Simulation summary

With HSE06 hybrid DFT, we obtain for Pb2EuSbO6 [R-3] a calculated bandgap of 2.51 eV.

Calculations on Eu1 Li1 O2 [Pnma, No. 62] with r2SCAN meta-GGA yield a minimum lithium–oxygen bond distance d_min of 1.89 angstrom and a minimum europium–oxygen bond distance d_min of 2.26 angstrom.

Calculations on the (110) face of Mg1 Ta1 Ti1 [P4/nmm, No. 129] (9.2 Å thick layer) with r2SCAN+SOC (remark: doubtful: it includes the strain energy of another functional's geometry) yield a γ_surf of 1.77 J m-2.

With DFT-LDA, we obtain for Pb3 S2 Te1 [P-3m1, No. 164] (P-3m1 ordering, 17% unlike pairs) (remark: doubtful: it includes the strain energy of another functional's geometry) a formation energy from the elements of -0.49 eV per atom.

With r2SCAN meta-GGA, we obtain for B4 O7 Sr1 [Pmn21, No. 31] a volume of 8.4 Å³/atom. When it is measured, the volume is 8.42 Å³/atom (diffraction).

With r2SCAN meta-GGA, we obtain for the (11-22) face of Ge2 Nb9 Sb1 [P-3c1, No. 165] a γ_surf of 2.12 J m-2.

Calculations on Ge1 Ru1 V1 [P-6m2, No. 187] with r2SCAN meta-GGA yield a formation energy from the elements of -0.24 eV per atom.

With r2SCAN meta-GGA, we obtain for the (113) surface of alpha-cristobalite SiO2 [P41212] a γ_surf of 1.79 J m-2. As measured, SiO2 (amorphous) has a mean surface energy of 0.26 J/m² (296 K, total surface energy, anhydrous, heat of solution).

Calculations on Sr2Ag4InBi3 [P-4m2] with r2SCAN+rVV10 yield an average imaginary part of the interband relative permittivity (800–2500 nm) of 22.

With r2SCAN+U, we obtain for Ba1 Mn1 O8 P2 [P-3, No. 147] a shear modulus G of 50.1 GPa, a modulus of elasticity of 119 GPa, a Poisson's ratio (μ) of 0.19, a density ρ of 4.17 g/cc, a bulk modulus B of 63.5 GPa and an elastic anisotropy (universal index) of 0.45.

Calculations on Al1 Sc1 Zn2 [Cmcm, No. 63] with r2SCAN meta-GGA yield a calculated bandgap of 0.00 eV.

With DFT (PBEsol), we obtain for As2 Ga3 In1 N2 [Cmm2, No. 35] an a-axis lattice constant of 7.159 angstrom, a unit cell dimension b of 7.445 angstrom, a lattice constant c of 5.251 angstrom, a density ρ of 5.955 g/cc and a mean nearest-neighbour (NN) spacing of 2.149 angstrom.

With r2SCAN meta-GGA, we obtain for Sc2CH2 [P-3m1, No. 164] a bare conduction-electron plasma energy Ep of 2.04 eV, a lowest principal unscreened plasma frequency of 1.92 eV, a lowest plasmon excitation energy of 0.64 eV, an interband transition threshold of 1.23 eV, a width Δ(ħω) of the transparency band above the plasmon of 0.59 eV and a percentage of solar radiation absorbed by an opaque slab of 66 %.

With r2SCAN+rVV10, we obtain for Ba1 Fr1 S4 Sb1 [P21/m, No. 11] a minimum antimony–sulfur bond distance d_min of 2.32 angstrom, a minimum barium–sulfur bond distance d_min of 3.19 angstrom and a minimum francium–sulfur bond distance d_min of 3.63 angstrom.

Calculations on the N_O-F_i complex in Ga1 In1 O4 Zn1 [P2/m, No. 10] (ordered alloy structure) with HSE06 hybrid DFT (remark: N_O–F_i(+1) can rearrange into a lower defect; the host may rearrange around N_O–F_i(+1); N_O–F_i can rearrange into a lower defect) yield a spin magnetic moment in the +1 charge state of 1 μ_B.

Calculations on In3 O2 Ti9 [C2, No. 5] with r2SCAN meta-GGA (remark: elastically unstable) yield a C11 of 205 GPa, a C12 of 85.1 GPa, a C13 of 93.7 GPa, a C22 of 247 GPa, a C23 of 57.6 GPa and a C33 of 234 GPa.